| Crystal | Symmetry | System | Theory | Remark | Result | experiment |
|---|---|---|---|---|---|---|
| neodymium dioxymonocarbonate | No. 63 | (110) facet | DFT-r2SCAN | - | surface energy per unit area 0.65 J/m² | - |
| SnMn₃Rb₄Cl₁₂ | No. 229 | - | DFT-HSE06 | - | calculated E_gap 3.70 eV | - |
| MnO2 | Fd-3m | - | r2SCAN+U | - | magnetic moment per atom 1.00 μB/atom | - |
| NaCl-type thallium monobromide | - | - | r2SCAN with independent particles and HSE06's gap | - | Abbe number V_d 11.6; variation of the optical absorption onset with polarisation 0.00 eV; high-frequency dielectric constant ε_∞ in the independent-particle approximation 4.63; theoretical maximum solar cell efficiency for a film 500 nm thick 5.5 %; abs. coeff. (589 nm) 0.00 per μm | TlBr (Pm-3m): electronic permittivity = 5.34 (290 K) |
| NbTlNaCl₆ | No. 163 | - | DFT-HSE06 | - | calculated E_gap 1.35 eV | - |
| GeAsSe(001) with a TiW(100) [bcc (100)] overlayer | - | - | r2SCAN+rVV10 | - | minimum atom–atom distance between film and substrate 2.47 angstrom; potential step due to the interface dipole -1.33 eV | - |
| TmIr3B2 | P6/mmm | - | r2SCAN + spin-orbit coupling | The undoped crystal's own electrons and holes change the coefficient by 10 μV/K or more up to 10²¹ per cm³ at 300 K, up to 10²¹ at 600 K and up to 10²¹ at 900 K, and the second set's often at heavier doping and lower temperature too. Those values, of which some even have their sign reversed, hang on the overlap, and on giving electrons and holes the same relaxation time. r2SCAN can close a real gap. In the DFT code and without spin-orbit coupling, HSE06 gives these bands no gap | intrinsic Seebeck coefficient along the a axis at 300 K -4 μV/K; intrinsic Seebeck coefficient along the a axis at 600 K -10 μV/K; intrinsic Seebeck coefficient along the a axis at 900 K -18 μV/K; thermopower S (undoped, c direction, 300 K) -15 μV/K; thermopower S (undoped, c direction, 600 K) -27 μV/K; thermopower S (undoped, c direction, 900 K) -34 μV/K | - |
| Ca2NiO4 | I4/mmm | - | r2SCAN+U | - | second-order elastic constant C11 232 GPa; second-order elastic constant C12 74.1 GPa; second-order elastic constant C13 80.2 GPa; second-order elastic constant C33 293 GPa; second-order elastic constant C44 71.7 GPa; second-order elastic constant C66 61.4 GPa | - |
| Y3RhIr2ZnSn2 | Amm2 | - | DFT-r2SCAN | - | mean atomic volume 20.4 Å³ per atom | - |
| CaGe2 | P63mc | electrons | HSE06 + spin-orbit coupling | - | Seebeck coefficient S at T = 600 K and doping concentration 1e+18 cm⁻³ -57 μV/K; Seebeck coefficient S at T = 600 K and doping concentration 1e+19 cm⁻³ -57 μV/K; Seebeck coefficient S at T = 600 K and doping concentration 1e+20 cm⁻³ -62 μV/K; Seebeck coefficient S at T = 600 K and doping concentration 1e+21 cm⁻³ -60 μV/K | - |
| Sn₂Ni₂Sr₂N | No. 12 | - | DFT-r2SCAN | - | second-order elastic constant C44 35.4 GPa; second-order elastic constant C55 25.3 GPa; second-order elastic constant C66 35.2 GPa; second-order elastic constant C15 -19.2 GPa; second-order elastic constant C25 3.9 GPa; second-order elastic constant C35 -5.3 GPa | - |
| BaGaBO₃F₂ | No. 176 | K_Ba | r2SCAN with HSE06 band edges | further charges may be stable | no. of unpaired e⁻ (charge 0) 1; no. of unpaired e⁻ (charge -1) 0.00 | - |